## tetragonal Pd₆TaY [P4/mmm]
r²SCAN results
cell volume per atom: 16 A^3/atom

## tetragonal Rh₂Si₂U [I4/mmm]
r²SCAN results
rhodium electric field gradient (Vzz): -3.49 ×10²¹ V/m²
Rh quadrupolar asymmetry parameter ηQ: 0.00
silicon electric field gradient (Vzz): 1.14 ×10²¹ V/m²
Si quadrupolar asymmetry parameter ηQ: 0.00

## amorphous La50Pb50 oxide
r2SCAN+rVV10 results
remark: a learned potential made the glass; the cells have voids
minimum thermal conductivity at room temperature (Cahill-Pohl model): 0.44 W/(m K)
high-temperature limit of the Cahill-Pohl minimum thermal conductivity: 0.45 W/(m K)
speed of sound (longitudinal): 2.93 km/s
shear wave velocity: 1.54 km/s

## trigonal InSe₃Si [P3̄1m], holes
HSE06 + SOC results
maximum PF/τ at room temperature: 18 ×10¹⁰ W/(m K² s)
maximum PF/τ at 600 K: 42 ×10¹⁰ W/(m K² s)
maximum PF/τ at 900 K: 59 ×10¹⁰ W/(m K² s)

## rhombohedral Ga₂Ir₇Sr₃ [R3̄m]
r²SCAN results
spectral width of the indefinite-permittivity range: 0.00 eV
interband ε2 averaged over 800–2500 nm: 57

## orthorhombic Ir₃PtV₂ [Cmmm]
r²SCAN results
mean-field ordering temperature: 327 K
Curie–Weiss θ: 327 K
energy span of the magnon dispersion: 462 meV

## tetragonal In₃Pd₄SnSr₂ [P4̄m2]
r²SCAN results
spectral width of the indefinite-permittivity range: 0.00 eV
interband ε2 averaged over 800–2500 nm: 42

## cubic Ba₂FeNbO₆ [Fm3̄m], T = 300 K
r2SCAN+U results
phonon thermal conductivity: 6.1 W/(m K)
isotopically pure lattice thermal conductivity: 6.1 W/(m K)
polycrystalline lattice thermal conductivity (100 nm grain size): 4.6 W/(m K)
phononic thermal diffusivity: 2.4 mm²/s
ρc_v: 2.55 MJ/(m³ K)
heat-capacity-weighted relative anharmonic linewidth (% of phonon frequency): 2.5

## orthorhombic Ag₂SiTe₃ [Imm2]
r2SCAN+rVV10 results
Fermi-level DOS including spin-orbit effects: 0.10 per eV per atom

## AgAlO2 [I-42d]
GGA-PBEsol results
remark: without LO-TO splitting
highest Γ-point phonon frequency: 808 1/cm
experiment: AgAlO2 (3-layer polytype, R-3m): highest zone-centre phonon = 711 cm⁻¹ (powder, Raman)

## D019 Co₃Pt [P6₃/mmc]
r²SCAN results
N(EF): 0.49 per eV per atom

## monoclinic Te₃YZr [P2₁/m]
r2SCAN+rVV10 results
avg. Bader vol. (Y): 16.5 Å3
avg. Bader vol. (Zr): 16.2 Å3
avg. Bader vol. (Te): 38.5 Å3

## rhombohedral FrLaS₂ [R3̄m]
r2SCAN + SOC results
spin splitting of the valence band: 0.00 meV
valence-band spin-splitting coefficient α: 0.00 eV Å
conduction-band spin splitting: 0.00 meV
spin-splitting strength α in the conduction band: 0.00 eV Å

## orthorhombic CLa₅O₄ [Immm]
r²SCAN results
PDOS(EF) of lanthanum 5d orbitals per eV per atom of La: 0.48
PDOS(EF) of lanthanum 4f orbitals per eV per atom of La: 0.12
PDOS(EF) of carbon 2p orbitals per eV per atom of C: 0.18
PDOS(EF) of oxygen 2p orbitals per eV per atom of O: 0.039

## α-ThSi2-type Ge₂La
r²SCAN results
perceptual lightness L*: 79
CIELAB red-green coordinate a*: -1
b* coordinate in CIELAB colour space: 4
C*: 5

## triclinic Cu₈PbSe₁₂Si₃ [P1]
r2SCANh results
net spin moment: 0.0 μB per atom

## cubic AgLa₇ [Fm3̄m]
r²SCAN results
cell volume per atom: 34 A^3/atom

## orthorhombic AsV [Cmcm]
r2SCAN + SOC results
orbital magnetic moment of vanadium with spins along c: -0.024 Bohr magnetons

## orthorhombic Cr₂O₄Si [Fddd]
r2SCANh results
largest site-resolved magnetic moment: 2.98 Bohr magnetons
μ_0M_s: 0.00 T
E(lowest non-FM order) − E(FM): -167 meV per magnetic atom

## monoclinic Ba₂O₆PbSn [C2/m]
r²SCAN results
elastic Debye temperature θD: 309.9 K

## tetragonal Cd₆S₇Zn [I4̄m2], neutral vacancy on the sulfur sublattice (VS) (site 1 of 4), 28-site supercell
HSE results
computed widest gap in the density of states around EF: 1.665 eV
computed E_gap (HOMO-LUMO): 1.665 eV

## cubic CmO₂ [Fm3̄m]
HSE results
remark: doubtful
DOS within ~0.2 eV of EF: 0.073 states/eV per atom
spin polarization near EF: 100 %

## tetragonal BaMgS₂ [P4/nmm]
r2SCAN+rVV10 results
enthalpy of formation: -2.0 eV/atom

## orthorhombic Hg₂MgS₃ [Imm2], holes
HSE06 + SOC results
S (600 K, doping 1e+18 cm⁻³): 643 μV K⁻¹
S (600 K, doping 1e+19 cm⁻³): 446 μV K⁻¹
S (600 K, doping 1e+20 cm⁻³): 259 μV K⁻¹
S (600 K, doping 1e+21 cm⁻³): 112 μV K⁻¹

## (100)-oriented monoclinic O₅Sb₂ surface [C2/c], outermost layer O, subsurface Sb
r²SCAN results
Δz of surface O (positive away from the slab center): 0.08 angstrom

## monoclinic As₃CoCu₂Ge [C2/m]
r2SCAN+rVV10 results
enthalpy of formation: -0.1 eV/atom

## rhombohedral Rh₄Sc₃Sn [R3̄m]
r²SCAN results
intensity reflection coefficient at 450 nm: 35 %
intensity reflection coefficient at 550 nm: 40 %
intensity reflection coefficient at 633 nm: 45 %
intensity reflection coefficient at 650 nm: 46 %

## CaSc3Rh8Ga4 [Pm-3m]
r²SCAN results
crystallographic density Dx: 8.79 g/cc
E_compound − E_competing phases: 40 meV per atom
cohesive energy of the solid: 5.22 eV/atom
electronic DOS g(EF): 0.20 per eV per atom

## V4GeC2As [P-6m2], (10-11) surface, ending in As over V and C
r²SCAN results
vacuum work function: 4.7 eV

## tetragonal Ge₂Ni₂Sc [P4/nmm]
r²SCAN results
interband contribution to ε2 at 0.5 eV: 40
interband contribution to ε2 at 0.75 eV: 28
interband contribution to ε2 at 1 eV: 28
interband contribution to ε2 at 1.25 eV: 19
interband contribution to ε2 at 1.5 eV: 17
interband contribution to ε2 at 2 eV: 15

## Ag2ZnZr2F14 [C2/m]
r²SCAN results
maximum phonon frequency: 639 1/cm
frequency of the highest longitudinal optical (LO) mode at the Γ point: 637 1/cm

## orthorhombic Al₃CuRu₂ [Cmmm]
LDA results
lowest optical-branch frequency at the BZ center (negative for an imaginary mode): 140.0 1/cm